First-principles data

| crystal | symmetry | functional | result | expt. |
|---|---|---|---|---|
| galena (PbS) | - | GGA-PBEsol | incompressibility 59 GPa | bulk modulus 52.9 GPa |
| ClIn | Cm | r²SCAN | volume per atom 30 Å³ per atom | ClIn (P213): volume 29.56 Å³/atom (diffraction) |
| monoclinic GaTe | - | PBE+D3(BJ) | volume per atom 30 Å³ per atom | volume 29.94 Å³/atom (diffraction) |
| H₆Mn₂Y | F4̄3m | r²SCAN | highest zone-centre vibrational wavenumber excluding the longitudinal-optical (LO) shift 1764 cm⁻¹; frequency of the lowest-lying optical mode 120 cm⁻¹; H vibrational wavenumber (in phase with its own images) 1161 cm⁻¹ | - |
| CoO₆Sr₂Tc | P1̄ | r²SCAN+U | theoretical density 5.83 g/cc | - |
| H₆IrLiMg | F4̄3m | r²SCAN | theoretical density 5.31 g/cc; energy relative to competing phases -34 meV/atom; E_coh per atom 3.20 eV atom⁻¹ | - |
| BaGa₂O₄ | Ama2 | r²SCAN | net magnetization 0.0 μ_B/atom | - |
| Cl₄O₂OsRb₂ | I4/mmm | r²SCAN+rVV10 | formation enthalpy -1.5 eV atom⁻¹ | - |